- Pa2C2O (space group P-3m1, no. 164): r2SCAN density ρ 11.29 g/cm3, cohesive energy per atom 7.50 eV per atom
- Cs2Co2O5 (space group P63, no. 173): r2SCAN+U calculated smallest direct gap 1.72 eV
- MnGe(BO3)2 (space group R-3): r2SCAN+U formation energy from the elements -2.35 eV per atom
- Y4BiO4Cl (space group C2/m, no. 12): r2SCAN+rVV10 V/N 18.9 A^3/atom
- LaBiO2Te (space group I4mm, no. 107): r2SCAN+rVV10 formation energy from the elements -2.16 eV per atom
- HfRhCoAl (space group P4mm, no. 99), on the lattice of TiRhCoAl: PBE near-Fermi-level density of states (DOS, window half-width ≈ 0.2 eV) 0.552 states/eV per atom, average Fermi velocity 3.372 10⁵ m/s
- Au2Pb (space group Fd-3m): PBEsol calculated VBM–CBM gap 0.00 eV [expt.: band gap 0 eV (a metal, no gap)]
- Pt (platinum) (space group Fm-3m, no. 225): r2SCAN V/N 15.3 A^3/atom [expt.: volume 15.08 Å³/atom (diffraction)]
- GeZrO4 (space group Cmmm), (100) surface, 6.6 Å film: PBEsol surface ionization potential 7.92 eV
- BaCuSb (space group P63/mmc, no. 194): PBEsol density ρ 6.38 g/cm3, density of states at the Fermi energy 0.115 per eV per atom
- Cs2NaTiF6 (space group C2/m, no. 12): r2SCAN+U density ρ 4.27 g/cm3, decomposition energy ΔEd (compound minus competing phases) -33 meV atom⁻¹
- delta-niobium(III) nitride: PBEsol near-Fermi-level density of states (DOS, window half-width ≈ 0.2 eV) 0.433 states/eV per atom, average Fermi velocity 9.002 10⁵ m/s, modulus of rigidity (Hill average) 136.9 GPa, Young's modulus E in the Hill approximation 361.7 GPa, energy relative to the P63/mmc phase 151.5 meV atom⁻¹, Voigt-Reuss-Hill Poisson ratio ν_VRH 0.321 [expt.: shear modulus 165 GPa (Voigt average of elastic constants measured by neutron scattering), Young's modulus 360 GPa (cubic, 298 K), Poisson's ratio 0.26 (sound velocity)]
- Co2Pt (space group Cmcm, no. 63), double counting: fixed, kelvin: 600: PBEsol+DMFT at 600 K with a fixed double counting minimum of the magnetic-ion character at the VBM and at the CBM (DMFT, 0 if gapless or if the gap is set by a wide band) 0.0 %
- LiRu2B2 (space group P4/mbm, no. 127): PBEsol ωln 20.6 meV, intrinsic London penetration depth 65 nm, ξ_clean 236 nm, superconducting gap variation over the Fermi surface 111 %, λ⟨ω²⟩ 395 meV²
- wurtzite aluminium nitride, -1.2% biaxial strain in the (0001) plane: WC E_strained − E_unstrained 4.429 meV atom⁻¹, average in-plane stress (tensile positive) -5.736 GPa
- Li3CrF6 (space group R3): r2SCAN+U (remark: the magnetic order is undecided) max. atomic moment 2.41 μB, magnetization 0.36 T, FM stabilisation energy against the most favourable competing order 0.0 meV per magnetic atom
- NbOsSb (space group F-43m, no. 216): HSE06 calculated VBM–CBM gap 0.93 eV
- KSbTe2 (space group P63/mmc): r2SCAN+rVV10 lowest optical phonon frequency at Γ 27 cm⁻¹, highest Γ-point phonon frequency including LO–TO splitting 170 cm⁻¹
- B1 strontium monoxide: GW (G0W0 from PBEsol) calculated lowest direct bandgap 5.131 eV [expt.: smallest direct gap 5.79 eV (NaCl structure, 2 K, at X)]
- URhB (space group P63/mmc): PBE density ρ 12.76 g/cm3, decomposition energy ΔEd (compound minus competing phases) 317 meV atom⁻¹, cohesive energy per atom 6.36 eV per atom, density of states at the Fermi energy 0.97 per eV per atom
- LaAl3P4 (space group Ama2): r2SCAN formation energy from the elements -0.72 eV per atom
- Ti2B (space group Cmcm, no. 63): r2SCAN max. atomic moment 0.55 μB, magnetization 0.00 T, absolute DOS spin polarization at EF 0.0 %, FM stabilisation energy against the most favourable competing order -10 meV per magnetic atom
- LiZnVO4 (lithium zinc vanadate) (space group Pc, no. 7): HSE06 calculated smallest direct gap 4.95 eV
- ScGeTe (space group P4/nmm, no. 129), no spin: r2SCAN density ρ 6.09 g/cm3, cohesive energy per atom 4.25 eV per atom, density of states at the Fermi energy 0.47 per eV per atom
- Ge5Si3 (space group P3m1, no. 156), -0.5% uniaxial strain along [11-20]: HSE06 (remark: doubtful: the step to a band edge, which was taken from another method's bands, may not hold here) calculated VBM–CBM gap 0.84 eV
- MoCd4S2 (space group P3m1, no. 156): r2SCAN+rVV10 calculated VBM–CBM gap 0.00 eV
- RbTlCr2O8 (space group C2/m, no. 12): r2SCAN+rVV10 dn_avg/dP 41.92 10⁻³ per GPa, largest stress-optical coefficient 14.76 per TPa, maximum acousto-optic figure of merit M2 for longitudinal waves 71.21 10⁻¹⁵ s³/kg, highest value of the Brillouin figure n⁷p²/(ρv) 580 10⁻⁹ m² s/kg
- BiMgO(BO3) (space group Pbcn): r2SCAN+rVV10 V/N 12.6 A^3/atom
- HgF2 (space group Fm-3m), at 3 GPa: PBEsol V/N 13.9 A^3/atom [expt.: HgF2 (Fm-3m) at ambient pressure: volume 14.17 Å³/atom (diffraction)]
- ThReO4(PO4) (space group I-4m2, no. 119): r2SCAN magnetic moment per atom 0.00 μ_B/atom
- RbB2F7 (space group Cm, no. 8): r2SCAN+rVV10 (remark: without LO-TO splitting) ω_max(Γ) 1229 cm⁻¹
- zinc-blende aluminium arsenide, at 4 GPa: GW (G0W0 from PBE) calculated VBM–CBM gap 1.95 eV [expt.: AlAs (F-43m) at ambient pressure: band gap 2.15 eV (300 K)]